Calculations on Mg2Hg2In (space group I4mm) with PBE yield a volume per atom of 22.9 Å^3/atom. Calculations on TiTaAl2 (space group P4/mmm) with PBEsol yield a volume per atom of 16.1 Å^3/atom. Calculations on BaSc5Ru4 (space group P4/nmm) with r²SCAN yield a volume per atom of 23.4 Å^3/atom. With PBEsol, we obtain for K2Sn2O3 (space group R32) a volume per atom of 21.1 Å^3/atom. Experimentally, K2Sn2O3 (R-3m) has a volume of 21.28 Å³/atom (diffraction). With r²SCAN+rVV10, we obtain for MgTeO4 (space group Cmmm) a volume per atom of 11.0 Å^3/atom. Calculations on SrLa4Bi4Te (space group I4/mmm) with r²SCAN yield a volume per atom of 37.1 Å^3/atom. With r²SCAN+rVV10, we obtain for LiBeF3 (space group P-421c) a volume per atom of 13.5 Å^3/atom. With r²SCAN, we obtain for ScRh2Sn (space group Fm-3m) a volume per atom of 16.5 Å^3/atom.